Calculated properties

Calculations on ScPt5Sb in P4/mmm with PET-MAD-S 1.6 (machine-learned potential) yield a mean atomic volume of 17.4 Å³ per atom.

Calculations on C24H28LiN8S4Sm in I-4 with r2SCAN+rVV10 shifted to the HSE06 gap yield a static index of refraction (electronic only) of 1.82, a clamped-ion dielectric permittivity ε(∞) of 3.31, a RI at 589 nm of 1.88, a static electronic birefringence of 0.131, a birefringence at 589 nm of 0.144 and an Abbe number Vd of 16.

With r2SCAN meta-GGA, we obtain for BaIrPtGa2 in P4/nmm a modulus of elasticity in shear of 36.3 GPa, an elastic modulus (E) of 96.4 GPa, a Poisson ratio (ν) of 0.33, a crystallographic density Dx of 10.7 g/cm^3, a bulk modulus −V(∂P/∂V) of 92.8 GPa and an A^U of 0.14.

With r2SCAN+U, we obtain for BaCo2(AsO4)2 in R-3 a Co local moment of 2.62 Bohr magnetons. Experiment gives BaCo2(AsO4)2 (R-3) an ordered moment of 2.5 μB (single crystal, for Co, 1.8 K, VSM).

Calculations on MnCo4Zn in C2/m with r2SCAN meta-GGA yield a mean Bader atomic volume of manganese of 11.2 Å^3, a mean Bader atomic volume of cobalt of 11.8 Å^3 and a mean Bader atomic volume of zinc of 11.9 Å^3.

Calculations on Mg14NiCoO16 in P4/mmm with r2SCAN+U shifted to the HSE06 gap yield a static index of refraction (electronic only) of 1.74, a clamped-ion dielectric permittivity ε(∞) of 3.02, a RI at 589 nm of 1.76, a static electronic birefringence of 0.016, a birefringence at 589 nm of 0.019 and an Abbe number Vd of 55.

With r2SCAN+rVV10, we obtain for CsK2BiCl6 in C2/c an energy above the hull (EAH) of 0.0 meV atom⁻¹, a crystal binding energy relative to isolated atoms of 3.25 eV atom⁻¹, a crystallographic density Dx of 3.41 g/cm^3 and a formation energy with SOC of -1.900 eV atom⁻¹.

Calculations on K2CeHgS4 in P2/m with r2SCAN+rVV10 yield a calculated smallest direct gap of 0.65 eV and a calculated Eg (with SOC) of 0.51 eV.

Calculations on CaHgGe in P63mc with r2SCAN meta-GGA yield a mean atomic volume of 23.2 Å³ per atom.

With r2SCAN meta-GGA, we obtain for CaAc2Si2 in P4/mbm a bulk resistivity times mean free path along the axis where the product is largest of 53.9 ×10⁻¹⁶ Ω m².

With r2SCAN meta-GGA, we obtain for ScMg4Pd5 in P4/mmm a mean net atomic charge of Sc from Bader analysis of 1.60 e, a mean net atomic charge of Mg from Bader analysis of 1.58 e and a mean net atomic charge of Pd from Bader analysis of -1.58 e.

Calculations on MgZnSe2 (100) in Pmn21 (6.1 Å film) with DFT (PBEsol) yield a surface energy per unit area of 0.48 J m⁻².